Calculations on PaU2O6 (Immm) with HSE06 yield a maximum absolute local magnetic moment on U (atomic-sphere integration) of 2.01 Bohr magnetons and a maximum absolute local magnetic moment on Pa (atomic-sphere integration) of 0.37 Bohr magnetons.

Calculations on monoclinic Ba4YU3O12 (No. 12) with HSE06 yield a maximum absolute local magnetic moment on U (atomic-sphere integration) of 1.62 Bohr magnetons.

Calculations on orthorhombic Ta2NbMoTe8 (No. 44) with HSE06 yield a maximum absolute local magnetic moment on Ta (atomic-sphere integration) of 0.51 Bohr magnetons, a maximum absolute local magnetic moment on Mo (atomic-sphere integration) of 0.51 Bohr magnetons and a maximum absolute local magnetic moment on Nb (atomic-sphere integration) of 0.36 Bohr magnetons.

With HSE06, we obtain for cubic Ni8RuS8 (No. 225) a maximum absolute local magnetic moment on Ni (atomic-sphere integration) of 1.18 Bohr magnetons, a maximum absolute local magnetic moment on S (atomic-sphere integration) of 0.21 Bohr magnetons and a maximum absolute local magnetic moment on Ru (atomic-sphere integration) of 0.12 Bohr magnetons.

Calculations on monoclinic Rb2CuCoCl6 (No. 12) with HSE06 yield a maximum absolute local magnetic moment on Co (atomic-sphere integration) of 2.62 Bohr magnetons and a maximum absolute local magnetic moment on Cu (atomic-sphere integration) of 0.61 Bohr magnetons.

Calculations on orthorhombic barium manganese fluoride (BaMnF4) (No. 36) with HSE06 yield a maximum absolute local magnetic moment on Mn (atomic-sphere integration) of 4.22 Bohr magnetons. Experiment gives it an ordered moment of 4.8 μB (for Mn, neutron diffraction).

Calculations on tetragonal BiMnCrO6 (No. 102) with HSE06 yield a maximum absolute local magnetic moment on Mn (atomic-sphere integration) of 2.62 Bohr magnetons and a maximum absolute local magnetic moment on Cr (atomic-sphere integration) of 2.41 Bohr magnetons.

With HSE06, we obtain for monoclinic brownmillerite Ca2Co2O5 (No. 13) a maximum absolute local magnetic moment on Co (atomic-sphere integration) of 3.00 Bohr magnetons and a maximum absolute local magnetic moment on O (atomic-sphere integration) of 0.17 Bohr magnetons.